First-principles data

Experimentally, Fe2P (P-62m) has an ordered moment of 2.2 μB (for Fe, the largest, at the site with five P neighbours, by neutron diffraction).
Task: estimate the PBE+U result for hexagonal Fe$_2$P.
Answer: local spin moment on Fe 2.92 Bohr magnetons